In the lab, PtS (tetragonal, B17, P42/mmc) shows a band gap of 0.64 eV (polycrystal, thermal gap, p-type). BLYP gives tetragonal PtS (P42/m) (+2.25% [100]/[001] shear strain) a calculated band gap E_g of 0.20 eV. hybrid DFT (HSE06) predicts that rhombohedral Ca2P2S6 (R-3) has a calculated band gap E_g of 3.78 eV. HSE06+D3 predicts that orthorhombic CdBeTe2 (Pna21) has a calculated band gap E_g of 2.67 eV. hybrid DFT (HSE06) predicts that monoclinic MnPdTe3 (Pm) has a calculated band gap E_g of 0.00 eV. hybrid DFT (HSE06) predicts that tetragonal BiNpO4 (P4/mmm) has a calculated band gap E_g of 0.87 eV. rMGGAC gives rhombohedral ordered Cd0.6Hg0.4Se (R3m) a calculated band gap E_g of 0.92 eV. hybrid DFT (HSE06) gives monoclinic ordered K0.5Na0.5Sn0.5Si1.5As3 (C2/c) a calculated band gap E_g of 1.40 eV. hybrid DFT (HSE06) predicts that trigonal BiZrSbO6 (P-31c) has a calculated band gap E_g of 3.42 eV. hybrid DFT (HSE06) predicts that PtGeTe (Pmn21) has a calculated band gap E_g of 0.00 eV. DFT (r2SCAN) predicts that Co3Ni4 (I4/mmm) (+2.4% uniaxial strain along [001]) has a calculated band gap E_g of 0.00 eV. r2SCAN+rVV10 gives triclinic KS2F9 (P-1) a calculated band gap E_g of 4.28 eV. hybrid DFT (HSE06) gives trigonal LaCrPoO6 (P-31c) a calculated band gap E_g of 2.06 eV. Experimentally, AlPO4 (phase not stated) has an optical gap of 8.1 eV. DFT (r2SCAN) predicts that low-cristobalite AlPO4 has a calculated band gap E_g of 6.31 eV. DFT (r2SCAN) gives cubic Fr3AlH6 (Fm-3m) a calculated band gap E_g of 2.66 eV. In experiments on CuInS2 (chalcopyrite, I-42d), the band gap is 1.55 eV (single crystal, 4.2 K, photoluminescence). hybrid DFT (HSE06) predicts that rhombohedral CuInS2 (R3m) has a calculated band gap E_g of 1.10 eV. HSEsol gives tetragonal ordered RbK0.125Na1.875SbSe4 (I-4) a calculated band gap E_g of 2.57 eV.